First-principles data

When ZnIn2GeO6 [R3] is calculated with HSE06, the volume is 11.2 Å³ per atom.

When Ni3Pd3AgBi [Amm2] is calculated with HSE06 (remark: doubtful), the volume is 15.5 Å³ per atom.

When SrMgGe [Pnma] is calculated with HSE06, the volume is 25.8 Å³ per atom.

We ran r2SCAN on a random alloy of CoxRh1−xAl (x = 0.233) [Pm-3m] and found that its volume is 12.9 Å³ per atom.

We ran r2SCAN+SOC on TaW2 [Cmcm] and found that its volume is 16.5 Å³ per atom.

We ran SevenNet-0 (machine-learned potential) on CaSiSeO6 [P312] and found that its volume is 11.4 Å³ per atom.

When Si4O8(O2) [P1] is calculated with r2SCAN+rVV10, the volume is 14.1 Å³ per atom.

When Sc4PSe3 [Pm-3m] (-1% biaxial strain parallel to (111)) is calculated with PET-OMAD-S (machine-learned potential), the volume is 19.1 Å³ per atom.

When Ge(TeO3)2 [P21/c] is calculated with r2SCAN, the volume is 15.3 Å³ per atom. As measured, Ge(TeO3)2 (P21/c) has a volume of 14.81 Å³/atom (293 K, diffraction).

When ordered SnI0.5Cl1.5 [C2/m] is calculated with r2SCAN+rVV10, the volume is 33.2 Å³ per atom.

When LuFeO3 orthoferrite is calculated with revPBE+D3, the volume is 11.0 Å³ per atom. In experiments on it, the volume is 10.94 Å³/atom (diffraction).

When Mn3TiSe6 [R3] is calculated with r2SCAN, the volume is 21.4 Å³ per atom.

We ran r2SCAN on Zr2MnIr2CuAl2 [P-4m2] (P-4m2 configuration, 67% heteroatomic pairs) and found that its volume is 15.3 Å³ per atom.

When SrNiSi [P4/nmm] (-1% biaxial strain in the (001) plane) is calculated with r2SCAN, the volume is 23.3 Å³ per atom.

We ran MACE-MPA-0 (machine-learned potential) on Mn2FeCoAs8 [C2/m] and found that its volume is 15.7 Å³ per atom.

When CaHgSn [P63mc] is calculated with r2SCAN, the volume is 26.3 Å³ per atom.

When Na2ZnSn2S6 [Fdd2] is calculated with OFR2, the volume is 24.9 Å³ per atom. In the lab, it shows a volume of 25.28 Å³/atom (293 K, diffraction).

We ran r2SCAN on ScSe [P-6m2] and found that its volume is 20.7 Å³ per atom. Experimentally, ScSe (Fm-3m) has a volume of 20.09 Å³/atom (diffraction).

When RbTl2TmCl6 [R-3] is calculated with r2SCAN+rVV10, the volume is 32.3 Å³ per atom.

When CsCu2CoBr8 [P-1] is calculated with r2SCAN+U+rVV10, the volume is 31.0 Å³ per atom.

When Cd3ZnGe2Te4Se2 [R3m] is calculated with r2SCAN+rVV10, the volume is 29.0 Å³ per atom.

We ran PET-OMat-S (machine-learned potential) on ZnMg5Se4Te2 [P3m1] and found that its volume is 28.7 Å³ per atom.

When Ti5P3 [P63/mcm] is calculated with r2SCAN, the volume is 14.4 Å³ per atom.

When Mg4NiRh5 [P4/mmm] is calculated with r2SCAN, the volume is 14.3 Å³ per atom.